{"compound": "SrAgP (strontium silver phosphide)", "space_group": "P6₃/mmc, #194", "method": "GGA-PBEsol", "length of lattice vector a [Å]": 4.353, "unit cell dimension c [Å]": 8.242, "density ρ [g/cc]": 5.560, "nearest-neighbor distance averaged over all atoms [Å]": 2.759, "observed": "a = 4.409 Å (X-ray diffraction)"}
{"compound": "MoWS₂Se₂", "space_group": "Pm, #6", "system": "+1.5% biaxial strain in the (001) plane", "method": "vdW-DF-cx", "computed minimum direct band gap [eV]": 1.273, "observed": "MoWS2Se2 (alloy, P63/mmc): optical gap 1.74 eV (nanostructure, UV-Vis absorbance)"}
{"compound": "magnesite (MgCO3)", "space_group": "R-3c", "system": "+0.8% biaxial strain in the (10-10) plane", "method": "GGA-PBEsol", "remark": "without LO-TO splitting", "highest-frequency Γ mode without LO–TO splitting [1/cm]": 1444, "observed": "unstrained MgCO3 (R-3c): highest zone-centre phonon 1446 cm⁻¹ (single crystal, Raman)"}
{"compound": "Zn₂PBr", "space_group": "P3m1, #156", "system": "freestanding sheet, 1 layer", "method": "PBEsol+D3(BJ)", "cleavage energy E_cl [J/m^2]": 0.50}
{"compound": "HfZrCSi", "space_group": "P4/mmm", "method": "MACE-MPA-0 (machine-learned potential)", "lowest zone-center optical phonon frequency (negative if imaginary) [1/cm]": -63.59}
{"compound": "ReVGe₂As₂", "space_group": "P2₁/m, #11", "method": "r²SCAN", "density ρ [g/cc]": 9.16, "cohesive energy [eV atom⁻¹]": 4.49, "total density of states (TDOS) at E_F [per eV per atom]": 0.06}
{"compound": "B20 iron monosilicide", "system": "neutral V_Fe center, 32-atom cell, Fe-rich", "method": "GGA-PBEsol", "defect formation enthalpy ΔH_f [eV]": 1.45}
{"compound": "Sc₃UN₄ (scandium uranium nitride)", "space_group": "I4/mmm, #139", "method": "r²SCAN", "largest atomic magnetic moment [μB]": 0.94, "saturation magnetization [T]": 0.00, "abs((N_↑ − N_↓)/(N_↑ + N_↓)) at E_F [%]": 0.0, "energy of the lowest non-ferromagnetic order relative to the ferromagnetic state [meV per magnetic atom]": -26}